LiScPb (F-43m) by HSE06 hybrid DFT → volume 25.6 A^3/atom
TiMoReS6 (Cm), at 3 GPa by r2SCAN+D3(BJ) → cell length a 14.86 Å, lattice parameter b 3.163 Å, lattice parameter c 6.879 Å, density 5.686 g/cc, mean nearest-neighbour (NN) spacing 2.375 Å, shortest bond length from Ti to its first coordination sphere 2.372 Å
HfCuSi2 (P4/nmm) by r2SCAN meta-GGA → Hf-5d N(EF) per eV per Hf atom 0.65, Cu-3d N(EF) per eV per Cu atom 0.13, Si-3p N(EF) per eV per Si atom 0.24
Pt12In3Sn (P4/mmm) by r2SCAN meta-GGA → real permittivity ε′ at 633 nm 1.5, dielectric loss factor ε″ at 633 nm wavelength 42
Rb3NiO2 (P4_12_12) by r2SCAN meta-GGA → θCW 0.43 K
PaZr2 (P6/mmm), (10-11)-oriented surface by r2SCAN+rVV10 → surface energy γ 1.54 J/m^2
K2SrI2Cl2 (I4/mmm) by r2SCAN+rVV10 → in-plane electron effective mass m*ab 0.38 m₀, electron effective mass me* along the c direction 0.41 m₀
CaAg9Sn2 (R-3m) by r2SCAN meta-GGA → calculated energy gap including spin-orbit interaction 0.00 eV
C14 ZrOs2, (10-12)-oriented surface, Zr termination above 2 Os, Zr and Os by r2SCAN meta-GGA → surface energy γ 2.74 J/m^2
CeRhAs (Pnma) by r2SCAN+rVV10 → bulk modulus K 108 GPa [observed: bulk modulus 70 GPa (250 K, synchrotron powder XRD in a diamond anvil cell to 2.5 GPa)]
YZr2 (Cmcm) by r2SCAN meta-GGA → closest Zr–Zr contact distance 3.16 Å, shortest Y–Zr bond length 3.29 Å
a-Ge0.41As0.2Te0.39 by r2SCAN+rVV10 (remark: a learned potential made the glass; this method failed its lab check; its conductivities tend to be low) → diffuson thermal conductivity (Allen-Feldman) at 300 K 0.164 W/(m·K), thermal diffusivity at 300 K 0.121 mm²/s
Ba3WO5Br2 (Cmcm) by r2SCAN meta-GGA → electric field gradient Vzz at W 36.6 ×10²¹ V/m², W-site field-gradient asymmetry parameter 0.04
R-3m KPrO2(0001)/P-3m1 ZrS2(0001) heterointerface by r2SCAN+rVV10 with HSE06 band edges (remark: 4f levels left out) → valence band discontinuity ΔEv (positive if higher in KPrO2) 0.69 eV, conduction band discontinuity ΔEc (positive if higher in KPrO2) 4.04 eV
CuMnP2O7 (C2) by r2SCAN+U → Néel transition temperature 59 K, mean-field critical temperature 119 K, θCW -37 K, magnon bandwidth W 71 meV, maximum magnon velocity v_max 4.7 km s⁻¹, minimum magnon velocity v_min 0.22 km s⁻¹
BaBiO(BO3) (Pnma) by HSE06 hybrid DFT → calculated smallest valence-to-conduction band separation at the same k-point 5.23 eV, calculated energy gap including spin-orbit interaction 4.81 eV, density 6.38 g/cc, signed distance to the hull of all other phases (positive above) -14 meV atom⁻¹